| crystal | symmetry | system | method | remark | result | lab value |
|---|---|---|---|---|---|---|
| Mg2V3O8 | C2/m | - | r²SCAN+U | without LO-TO splitting | highest-frequency Γ mode without LO–TO splitting 723 cm-1 | - |
| rhombohedral RbDyO$_2$ (10-14) on cubic ZnS (110) | - | - | r²SCAN+rVV10 | - | ideal work of separation (W$_{sep}$) 0.684 J m⁻²; shortest interfacial contact distance 1.95 angstrom; interface dipole (ID) -2.62 eV | - |
| HfZrRh2Cu2In2 | P-4m2 | - | DFT (r2SCAN) | - | L* value 71; a* value -5; b* -10; metric chroma C*$_{ab}$ 11 | - |
| Co15Cr(TeO3)8F16 | P1 | - | r²SCAN+U | - | average volume per atom 12.7 Å³/atom | - |
| C$_{18}$H$_{14}$O$_2$ | P-1, triclinic | - | hybrid DFT (HSE06) | - | calculated minimum direct band gap 2.85 eV; calculated band gap including spin-orbit coupling 2.79 eV | - |
| LiYSe2 | R-3m | - | DFT (r2SCAN) | - | G-modulus 26.8 GPa; E-modulus 66.9 GPa; Poisson's ratio 0.25; ρ 4.54 g/cm3; bulk modulus (K) 43.2 GPa; universal elastic anisotropy (A$_U$) 0.64 | - |
| Nb3BeC | Cmcm | - | DFT (r2SCAN) | - | ρ 7.22 g/cm3; energy relative to the most stable decomposition products -11 meV per atom; cohesive energy 6.58 eV atom⁻¹; electronic DOS g(E$_F$) 0.46 per eV per atom | - |
| Ba3In2P4 | C2/c | - | r²SCAN+rVV10 | - | Ba phonon band center 80 cm-1; In phonon band center 119 cm-1; P phonon band center 226 cm-1 | - |
| MgGa$_4$O$_7$ | C2/c, monoclinic | mobile holes (h⁺) | HSE06 with spin–orbit coupling | - | thermoelectric power at 300 K and a carrier density of 1e+18 cm⁻³ 617 μV/K; thermoelectric power at 300 K and a carrier density of 1e+19 cm⁻³ 420 μV/K; thermoelectric power at 300 K and a carrier density of 1e+20 cm⁻³ 233 μV/K; thermoelectric power at 300 K and a carrier density of 1e+21 cm⁻³ 94 μV/K | - |
| NaSrRuSiO6 | F-43m | - | hybrid DFT (HSE06) | - | maximum local magnetic moment 1.51 μ_B; μ_0M_s 0.00 T; energy by which FM order is favored over the best competing order -89 meV per magnetic atom | - |
| K2Hg(SeO3)2 | R-3m | - | DFT (r2SCAN) | - | ⟨q$_{Bader}$⟩(K) 0.88 e; ⟨q$_{Bader}$⟩(Hg) 1.12 e; ⟨q$_{Bader}$⟩(Se) 1.96 e; ⟨q$_{Bader}$⟩(O) -1.13 e | - |
| Ti$_3$GeC$_2$ | P6$_3$/mmc, hexagonal | - | PBE0 | - | isotropic modulus of rigidity 141 GPa; Young's modulus of a randomly oriented polycrystal 342 GPa; isotropic Poisson's ratio 0.208; stiffness matrix element C11 384 GPa; stiffness matrix element C12 119 GPa; stiffness matrix element C13 96.9 GPa | shear modulus = 142 GPa, Young's modulus = 347 GPa (polycrystal, 298 K, resonant ultrasound spectroscopy), Poisson's ratio = 0.19 (300 K, ultrasonic pulse echo) |
| P63/mmc Ti(10-10) on Pnma BaCl2(101) | - | - | r²SCAN+rVV10 | - | shortest interfacial contact distance 2.51 angstrom; interface dipole (ID) 0.258 eV | - |
| RaMnP2O7 | No. 2 | - | r²SCAN+U | - | G-modulus 27.4 GPa; E-modulus 70.7 GPa; Poisson's ratio 0.29; ρ 4.92 g/cm3; bulk modulus (K) 48.6 GPa; universal elastic anisotropy (A$_U$) 1.5 | - |
| a-(SiO$_2$)$_{0.631}$(BaO)$_{0.214}$(Al$_2$O$_3$)$_{0.07}$(ZrO$_2$)$_{0.086}$ | - | - | r²SCAN with HSE06's shift | a learned potential made the glass | calculated Tauc gap 5.92 eV; refractive index at 633 nm 1.618 | - |
| Ag$_3$O | P-31m, trigonal | - | HSE06 with spin–orbit coupling | - | conductivity-to-relaxation-time ratio (undoped, a direction, 300 K) 2.5 ×10¹⁸ per Ω m s; conductivity-to-relaxation-time ratio (undoped, a direction, 600 K) 7.6 ×10¹⁸ per Ω m s; conductivity-to-relaxation-time ratio (undoped, a direction, 900 K) 14 ×10¹⁸ per Ω m s; undoped electrical conductivity over relaxation time along the c axis at 300 K 3.5 ×10¹⁸ per Ω m s; undoped electrical conductivity over relaxation time along the c axis at 600 K 10 ×10¹⁸ per Ω m s; undoped electrical conductivity over relaxation time along the c axis at 900 K 19 ×10¹⁸ per Ω m s | - |
| BaSrPd | C2/m, monoclinic | - | r²SCAN+rVV10 | - | electric field gradient (EFG) V$_{zz}$ at barium nuclei -1.51 ×10²¹ V/m²; EFG asymmetry parameter η at the Ba site 0.09; absolute value of eQV_zz/h at the barium nucleus 8.62 MHz; max. NQR freq. (Ba) 4.32 MHz; electric field gradient (EFG) V$_{zz}$ at strontium nuclei 0.28 ×10²¹ V/m²; EFG asymmetry parameter η at the Sr site 0.36 | - |
| AgSO$_3$F (silver(I) fluorosulfate) | P2$_1$, monoclinic | fluorine vacancy (VF), site at 0.24 0.76 0.62, multiplicity 2, Wyckoff letter a | r²SCAN with HSE06 band edges | - | number of unpaired electrons in the +1 charge state 0.00; number of unpaired electrons in the 0 charge state 1; number of unpaired electrons in the -1 charge state 0.00 | - |
| Ti$_6$CoNi$_5$ | C2/m, monoclinic | - | r²SCAN with spin–orbit coupling | - | spin contribution to the magnetization 0.14 T | - |
| HfGeTe4 | Cmc21 | - | r²SCAN with spin–orbit coupling | - | r2SCAN band gap with spin-orbit coupling 0.40 eV | band gap = 0.6 eV (UV-vis-NIR absorption) |
| ScHf | P-6m2, hexagonal | - | DFT (r2SCAN) | - | ⟨q$_{Bader}$⟩(Sc) 1.08 e; ⟨q$_{Bader}$⟩(Hf) -1.08 e | - |
| CaAl2Si2-type BaCd$_2$As$_2$ | - | potassium dopant on a barium site (KBa) | r²SCAN+rVV10 with HSE06 band edges | - | acceptor ionization energy (0/-) 0.01 eV; E$_c$ − ε(0/-) 0.97 eV | - |
| Ni$_3$RuPt | P-1, triclinic | - | DFT (r2SCAN) | - | 3d-projected local density of states at the Fermi level per eV per nickel atom 1.18; 4d-projected local density of states at the Fermi level per eV per ruthenium atom 1.54; 5d-projected local density of states at the Fermi level per eV per platinum atom 0.71 | - |
| orthorhombic PdS2 | Pbca | - | r²SCAN+rVV10 | - | ⟨q$_{Bader}$⟩(Pd) 0.40 e; ⟨q$_{Bader}$⟩(S) -0.20 e | - |
| Na$_2$Li$_2$ZrO$_4$ | C2/m, monoclinic | - | DFT (r2SCAN) | doubtful | orientationally averaged effective hole mass (harmonic average) 1.484 m_e | - |
| Y$_2$O$_3$ (yttrium(III) oxide) | Ia-3, cubic | copper interstitial migration, bixbyite, charge state +1 | DFT (r2SCAN) | The test that the top is a first-order saddle didn't settle | three-dimensional migration energy 0.83 eV | - |
| Zn2Hg4Se3S3 | P1 | - | DFT (PBEsol) | - | lowest ω$_{opt}$(Γ) (< 0 if imaginary) 25.59 cm-1 | - |
| Sc3SbSe2 | C2/c | - | DFT (r2SCAN) | - | DOS at E$_F$ with SOC 0.52 per eV per atom | - |
| R-3m RbLaO2(0001) on I41/a CaZnF4(112) | - | - | r²SCAN+rVV10 with HSE06 band edges | - | VBO (RbLaO$_2$ relative to CaZnF$_4$) 6.84 eV; CBO (RbLaO$_2$ relative to CaZnF$_4$) 3.77 eV | - |
| DyTl | Pm-3m, cubic | - | DFT (r2SCAN) | - | intensity reflection coefficient at 450 nm 64 %; intensity reflection coefficient at 550 nm 64 %; intensity reflection coefficient at 633 nm 62 %; intensity reflection coefficient at 650 nm 62 % | - |
| K$_3$MgMn$_2$Cl$_9$ | P-3m1, trigonal | - | r²SCAN+U+rVV10 | - | mean Bader atomic volume of potassium 22.5 Å3; mean Bader atomic volume of magnesium 5.3 Å3; mean Bader atomic volume of manganese 10.7 Å3; mean Bader atomic volume of chlorine 30.6 Å3 | - |
| LiSrBS3 | Pnma | holes | HSE06 with spin–orbit coupling | - | thermoelectric power at 300 K and a carrier density of 1e+18 cm⁻³ 668 μV/K; thermoelectric power at 300 K and a carrier density of 1e+19 cm⁻³ 470 μV/K; thermoelectric power at 300 K and a carrier density of 1e+20 cm⁻³ 278 μV/K; thermoelectric power at 300 K and a carrier density of 1e+21 cm⁻³ 113 μV/K | - |